Computed values

BaBiPO6 (P312) was studied in HSE, where its computed band gap equals 2.95 eV.

C12H8O4 (P-1) was studied in r2SCAN+rVV10, where its n(C 2p) per atom summed over filled states equals 2.6, its carbon 2p band centre (filled states only, valence band top at zero) equals -4.92 eV, its n(H 1s) per atom summed over filled states equals 0.6, its hydrogen 1s band centre (filled states only, valence band top at zero) equals -6.20 eV, its n(O 2p) per atom summed over filled states equals 4.6 and its oxygen 2p band centre (filled states only, valence band top at zero) equals -4.45 eV.

CrMo4W3 (P4/mmm) was studied in r²SCAN, where its n(W 5d) per atom summed over filled states equals 4.8, its occupied W 5d band centre relative to E_F equals -3.10 eV, its n(Mo 4d) per atom summed over filled states equals 5.2, its occupied Mo 4d band centre relative to E_F equals -3.01 eV, its n(Cr 3d) per atom summed over filled states equals 5.1 and its occupied Cr 3d band centre relative to E_F equals -2.23 eV.

GeSb2Te4 (R3m) (+2.25% shear strain between [1-100] and [0001]) was studied in optB86b-vdW, where its total energy per atom referenced to zero strain equals 0.752 meV atom⁻¹ and its tangential stress equals 0.362 GPa.

Within r²SCAN, Sn2Rh5Ge (Pbam) is found to have a C_abs/V of a small sphere in water (400–700 nm) of 17 μm²/μm³ and a C_abs/V of a small sphere in water (700–1350 nm) of 3.8 μm²/μm³.

A vacancy on the Mg sublattice in MgAg2GeO4 (I-4) was studied in HSE, where its double acceptor level (−/2−) above E_v equals 1.20 eV and its double acceptor level (−/2−) below E_c equals 0.78 eV.

Within GGA-PBEsol, Nb2N3 (P-4m2) is found to have a cell volume per atom of 10.1 Å³ per atom.

Hg3GeO4 (P1) was studied in GGA-PBEsol, where its cell volume per atom equals 18.1 Å³ per atom.

Within MACE-MPA-0 (machine-learned potential), SrO (P6_3/mmc) (started as wurtzite) is found to have a cell volume per atom of 21.1 Å³ per atom. In the lab, SrO (Fm-3m) shows a volume of 17.18 Å³/atom (diffraction).

HfCa2O4 (111) (Pbam) was studied in r²SCAN, where its surface semilocal IP equals 5.25 eV and its surface χ (semilocal DFT) equals 0.87 eV.

Within r2SCAN+rVV10 with HSE06 band edges, the O self-interstitial in CuAsO4 (C2/m) is found to have a zero-phonon line (ZPL) for hole capture at q = 0 of 1.35 eV.

Within r²SCAN, the 4H-SiC–a-Sc0.6Si0.4O1.7 interface (remark: a learned potential made the glass) is found to have a density of the insulating layer of 2.991 g/cm^3 and an electronic dielectric constant of the gate insulator of 3.143.

Within r²SCAN, Tl2GeF4 (Fmm2) is found to have a closest Ge–F contact distance of 1.84 angstrom and a closest Tl–F contact distance of 2.69 angstrom.

Sn4Cu4Hf3 (I-42m) was studied in r²SCAN, where its interband threshold energy E_ib equals 0.61 eV, its solar absorptance at zero transmittance equals 48 %, its light transmittance τ_v of a 10 nm layer equals 24 %, its spectral extent of optical hyperbolicity equals 0.00 eV and its average interband ε₂ between 800 and 2500 nm equals 16.

Within r²SCAN, Hf3SrAs4 (P6_3/mmc) is found to have a reflectance (λ = 450 nm) of 38 %, a reflectance (λ = 550 nm) of 39 %, a reflectance (λ = 633 nm) of 35 % and a reflectance (λ = 650 nm) of 34 %.

HgRb2GeSe4 (I-42m) was studied in GGA-PBEsol, where its harmonic average of the effective mass of holes over crystal directions equals 0.627 mₑ, its Hill shear modulus equals 9.93 GPa, its VRH-averaged elastic modulus E equals 25.84 GPa, its elastic constant C11 equals 36.60 GPa and its elastic constant C12 equals 12.40 GPa.

AgCuAsP3 (P2_1/c) was studied in AMSET without the carriers' screening of phonons (r2SCAN's bands fitted to HSE06's, with spin-orbit coupling), where its p-type PF_max (AMSET, best axis, 600 K) equals 84.4 μW/(cm K²), its electrical conductivity σ computed with AMSET for 10¹⁹ cm⁻³ hole doping at 600 K equals 86 S/cm and its AMSET-calculated mobility at 600 K for a hole concentration of 10¹⁹ cm⁻³ equals 53 cm²/(V s).

A vacancy on the F sublattice in WZnO3F2 (Cmcm) (in the growth that favours it most) was studied in r2SCAN with HSE06 band edges (remark: further charges may be stable), where its formation energy E_f of the defect with charge +1 for a Fermi level at the top of the valence band equals -2.94 eV, its formation energy E_f of the defect with charge 0 for a Fermi level at the top of the valence band equals 1.49 eV and its formation energy E_f of the defect with charge -1 for a Fermi level at the top of the valence band equals 6.58 eV.

Within r²SCAN, MgCd4O5 (I-4) is found to have a fixed-lattice dE_CBM/dT at 300 K of -0.09 meV/K, a fixed-lattice zero-point renormalisation of the conduction band edge of -45 meV and a phonon-induced CBM shift at T = 300 K in a fixed cell of -61 meV.

Ga4ZnRu2Ge (P4_2/m) (temperature: 300) was studied in Boltzmann equation in r2SCAN, where its average lattice thermal conductivity at 300 K from the Boltzmann transport equation with r2SCAN equals 4.39 W/m·K, its smallest principal value of the lattice thermal conductivity tensor at 300 K from the Boltzmann transport equation with r²SCAN equals 3.92 W/m·K, its max/min LTC anisotropy at 300 K (DFT-r2SCAN + BTE) equals 1.18, its average relative linewidth ⟨Γ/ω⟩ at 300 K from the r2SCAN phonon Boltzmann equation equals 1.44 % and its r2SCAN BTE coherent share of κ_lat at 300 K equals 6.29 %.

Sc4YS6 (Cmcm) was studied in r²SCAN, where its ε_2^inter(0.5 eV) equals 28, its ε_2^inter(0.75 eV) equals 12, its ε_2^inter(1 eV) equals 6.9, its ε_2^inter(1.25 eV) equals 6.2, its ε_2^inter(1.5 eV) equals 7.3 and its ε_2^inter(2 eV) equals 2.3.

Ta2Nb2VC5 (R3m) (+0.75% biaxial strain in the (0001) plane) was studied in r²SCAN, where its unit-cell edge length a equals 3.156 angstrom, its unit-cell edge length c equals 37.85 angstrom, its ρ_calc equals 10.05 g/cm^3, its mean nearest-neighbour distance equals 2.199 angstrom, its d_min(Nb–first shell) equals 2.209 angstrom and its longest Nb bond length in the first coordination shell equals 2.264 angstrom.

Ga2Ag3Sr (P6/mmm) was studied in HSE, where its computed band gap equals 0.00 eV.

Within r²SCAN, GaCe3 (110) (Pm-3m) (a half layer of Ce termination above CeGa) is found to have a vacuum work function of 2.95 eV.